[r2SCAN] Li2MnPoO6 (space group Pnn2): mean atomic volume = 10.6 A^3/atom
[HSE06+D3(BJ)] C16H22Br6F2As2Sn (space group P-1): mean atomic volume = 13.5 A^3/atom
[r2SCAN] Sn2GeSiO8 (space group Cmmm): mean atomic volume = 10.2 A^3/atom
[B3LYP] orthorhombic potassium thioantimonate: mean atomic volume = 31.8 A^3/atom [observed: volume = 29.12 Å³/atom (diffraction)]
[Hartree-Fock] Ga2SeS2 (space group Cm): mean atomic volume = 28.1 A^3/atom
[r2SCAN] Nb3Te0.5Pt0.5 (space group Pm-3n), random mixed crystal: mean atomic volume = 17.8 A^3/atom
[r2SCAN] Ti2MnCo3 (space group Cmmm): mean atomic volume = 12.8 A^3/atom
[PBEsol] InMoN2 (space group R-3m): mean atomic volume = 12.7 A^3/atom